DFT results

formula & symmetry & system & functional & remark & result \\
\hline
zinc-blende CdS & F-43m & interstitial W & DFT-HSE06 & further charges may be stable & ZPL (e⁻ capture at q = +4) 1.19 eV; E$_{rel}$ (e⁻ capture at q = +4) 0.39 eV; average phonon energy for electron capture in charge state +4 27 meV; lower bound on the electron–phonon coupling strength (Huang–Rhys S) for electron capture at defect charge +4 14.7; classical ΔE$_{b}$ for nonradiative electron capture at charge +4 0.40 eV; photoluminescence peak energy for radiative recombination of a conduction-band electron with the defect in charge state +4 0.80 eV \\
CaZn$_{2}$P$_{2}$ & P$\bar{3}$m1 & at 600 kelvin & DFT-r2SCAN & - & phonon thermal conductivity 3.0 W/(m K); isotope-pure lattice thermal conductivity (LTC) 3.0 W/(m K); κ$_{lat}$ (grain size 100 nm) 2.2 W/(m K); lattice thermal diffusivity α$_{L}$ 1.4 mm²/s; constant-volume volumetric heat capacity ρc_v 2.13 MJ/(m³ K); C$_{v}$-weighted anharmonic phonon linewidth as % of frequency 5.2 \\
Sr$_{2}$MnN$_{3}$ & Cmce & - & DFT-r2SCAN & - & average spin moment per Mn atom including induced moments 1.7 Bohr magnetons \\
(201)-oriented Ca$_{3}$MgTe$_{4}$ surface & Cmmm & Te-terminated, with Ca$_{3}$MgTe$_{2}$ beneath, from the bulk band edges & r²SCAN+rVV10 & - & conduction band minimum below the vacuum level 2.72 eV \\
RbCdAuS$_{2}$ & P2/c & - & r²SCAN+rVV10 & - & splitting of the top two valence bands 0.29 eV \\
amorphous Fe51B26Co23 & - & - & DFT-r2SCAN & a learned potential made the glass; this method failed its lab check & lattice thermal conductivity κ$_{L}$ at room temperature 0.92 W/(m K) \\
diamond cubic Si & Fd-3m & In on Si's site next to Se on Si's site & DFT-HSE06 & - & binding energy of the complex (isolated defects minus complex) for p-type limit, E$_{F}$ = E$_{v}$ 1.45 eV; binding energy of the complex (isolated defects minus complex) for E$_{F}$ = E$_{v}$ + E$_{g}$/2 1.56 eV; binding energy of the complex (isolated defects minus complex) for n-type limit, E$_{F}$ = E$_{c}$ 0.95 eV; binding energy of the complex (isolated defects minus complex) for neutral defects 1.96 eV \\
Rb$_{4}$KTl$_{3}$Cl$_{8}$ & R$\bar{3}$m & - & r²SCAN+rVV10 & - & energy above the ground-state hull 19 meV per atom; cohesive energy of the solid 3.23 eV/atom; mass density 3.97 g/cc; formation energy per atom including spin-orbit coupling -1.829 eV/atom \\
HgInVCl6 & C2 & - & r²SCAN+U+rVV10 & - & VB1–VB2 splitting in the spin channel of the VBM 0.01 eV \\
gadolinium thiophosphate & I4$_{1}$/acd & - & PBEsol ΔSCF, scaled to measurement & - & est. first 4f-to-5d transition energy of Ce(III) in absorption 3.00 eV \\
Pd2AgTl & P4/mmm & - & DFT-r2SCAN & - & Pd 4d orbital occupancy per atom 9.4; centre of gravity of the occupied Pd 4d states with respect to the Fermi energy -2.55 eV; Ag 4d orbital occupancy per atom 9.8; centre of gravity of the occupied Ag 4d states with respect to the Fermi energy -4.74 eV; Tl 6s orbital occupancy per atom 1.4; centre of gravity of the occupied Tl 6s states with respect to the Fermi energy -6.95 eV \\
CaAl$_{4}$S$_{7}$ & Pmn2$_{1}$ & missing Al atom, 4b site (0.25, 0.84, 0.73), under growth conditions most favorable to the defect & r²SCAN with HSE06 band edges & - & defect formation energy E^f for a mid-gap Fermi level 1.74 eV \\